Calculated properties

r²SCAN gives HfTiB$_{4}$ in P6/mmm a c-axis resistivity–mean free path product of 29.47 10⁻¹⁶ Ω m².

BLYP predicts that Cu$_{2}$ScAlO$_{4}$ in R$\bar{3}$m (1:1 superlattice) has a volume per atom of 12.1 Å3/atom.

As measured, CaCu2Si2 (I4/mmm) has a volume of 16.32 Å³/atom (diffraction). GGA-PBEsol predicts that CaCu$_{2}$Si$_{2}$ in I4/mmm has a volume per atom of 15.9 Å3/atom.

GGA-PBEsol gives MgAgCd$_{2}$Te$_{4}$ in Ama2 a K$_{0}$ of 41 GPa.

r²SCAN predicts that NbPdZn in Cmcm has an abs. cross section per particle volume (small sphere in water, 400–700 nm) of 16 μm²/μm³ and an abs. cross section per particle volume (small sphere in water, 700–1350 nm) of 3.6 μm²/μm³.

r2SCAN+rVV10 with HSE06 band edges predicts that La on Sr's site in SrAl2Se4 in Cccm (in the growth that favours it most) (remark: further charges may be stable) has a ΔE$_{f}$(q = +1) with the Fermi energy at the VBM of -2.08 eV.

DFT-LDA predicts that Pb$_{6}$SnPTe$_{6}$ in P1 (small pair separation) (remark: doubtful: it includes the strain energy of another functional's geometry) has a defect pairing energy (negative when pairing is favourable) of 0.400 eV.

r²SCAN gives tristrontium tungstate in Cc an electron DOS effective mass of 2.5 m_0, an effective DOS N$_{c}$ (T = 300 K) of 9.8e+19 cm^-3, an energy difference between the first and second conduction bands of 0.03 eV, a m$_{h}$ of 43 m_0, a density-of-states mass m$_{d}$* for holes of 15 m_0 and an effective valence band density of states (300 K) of 1.4e+21 cm^-3.

HISS+SOC gives YRu$_{2}$GeSi in Fmm2 a volume per atom of 16.8 Å3/atom.

r²SCAN gives Nb$_{2}$AlC MAX phase in P6$_{3}$/mmc a (ρλ)_max (worst transport axis) of 42.3 ×10⁻¹⁶ Ω m².

r²SCAN gives PdAl4Ge in I41/amd a plasma energy ħω_p of 3.92 eV, a root-mean-square Fermi velocity of 6.97 ×10⁵ m/s, a ρ$_{0λ}$ product of 23.9 ×10⁻¹⁶ Ω m², a ħω_p,min of 3.86 eV, a maximum plasma frequency of 3.96 eV and a ρλ along the most favorable axis of 23.3 ×10⁻¹⁶ Ω m².

r2SCAN+rVV10 predicts that Pb5HfO8 in P2/m has a K$_{0}$ of 45 GPa.